Simulation summary

ordered NbAs₁.₅P₀.₅ in Cm / DFT-LDA (remark: doubtful: it includes the strain energy of another functional's geometry) / E_form: -0.65 eV per atom
cadmium mercury tetrathiocyanate in I-4 / HSE06 hybrid DFT / calculated electronic band gap: 3.60 eV; vs experiment: band gap = 3.27 eV
MoTaSe₄ in Pm / r2SCAN+rVV10 / atomic volume: 21.2 Å3/atom
BeZrC in P-6m2 / r2SCAN meta-GGA / calculated density: 5.97 g/cc / E_compound − E_competing phases: 39 meV/atom / cohesive energy: 6.37 eV per atom / N(EF): 0.05 per eV per atom
α-tin(II) selenide in Pnma / r2SCAN+rVV10 / exfoliation energy: 32.1 meV/Å² / exfoliation energy per unit area without the van der Waals term: 16.0 meV/Å²
TaTiNaO₅ in P2₁/m / r2SCAN meta-GGA / atomic volume: 13.7 Å3/atom
diindium pentatelluride in I4/m / r2SCAN+D4 / static relative permittivity: 21.2
ZrP2 in Pa-3 / GGA-PBE / atomic volume: 21.2 Å3/atom; vs experiment: ZrP2 (Pnma): volume = 16.69 Å³/atom (diffraction)
RuO2 in Pa-3 / r2SCAN meta-GGA / calculated density: 7.76 g/cc / E_compound − E_competing phases: 74 meV/atom / cohesive energy: 5.11 eV per atom / N(EF): 0.41 per eV per atom; vs experiment: RuO2 (P42/mnm): cohesive energy = 5.02 eV per atom (heats of formation); RuO2 (tetragonal, P42/mnm): density = 6.97 g/cm³ (relative density)
hexagonal diamond silicon in P6₃/mmc / GGA-PBEsol / calculated density: 2.325 g/cc / average distance from each atom to its closest neighbor: 2.349 Å / a: 3.827 Å / c-axis lattice parameter: 6.326 Å / average of the 4 shortest interatomic distances from the Si site: 2.353 Å; vs experiment: a = 3.8, c = 6.28 Å (Si(IV), hexagonal hP4, 293 K, metastable phase); Si (Fd-3m): density = 2.33 g/cm³ (bulk)
rutile stannic oxide, -1.5% biaxial strain in the (001) plane / GGA-PBEsol / lowest zone-centre optic mode frequency (negative when imaginary): 85.36 1/cm / average κL at 300 K: 36.30 W/(m K) / κ_lat ⊥ c at 300 K: 31.94 W/(m K) / c-axis component of the lattice thermal conductivity tensor at 300 K: 45.00 W/(m K) / κl,avg (300 K, no isotope scattering): 38.03 W/(m K); vs experiment: unstrained SnO2 (P42/mnm): thermal conductivity = 0.302 W/(cm K) (ceramic, 310.5 K, 98 wt% SnO2, bulk density 6.56 g/cm3), thermal conductivity = 98 W/(m K) (along c, 300 K); unstrained SnO2 (rutile, P42/mnm): thermal conductivity = 55 W/(m K) (in the basal plane)
MgNi2Sn in Fm-3m / r2SCAN meta-GGA / atomic volume: 14.3 Å3/atom; vs experiment: volume = 14.17 Å³/atom (diffraction)
Sn₃In₂NbTh₃ in P6₃/mcm / r2SCAN meta-GGA / E_form: -0.46 eV per atom
FeCdF₄ in Cmmm / r2SCAN+U / total magnetic moment per atom: 0.00 μ_B/atom
CrLi₄N₃ in Ibca / HSE06 hybrid DFT / calculated electronic band gap: 0.97 eV
Nb₂BiLaO₈ in P2 / G₀W₀@r2SCAN (with r2SCAN's spin-orbit coupling added) / calculated Eg^dir (G0W0+SOC): 3.95 eV / calculated difference between the direct and fundamental band gaps (G0W0+SOC): 0.10 eV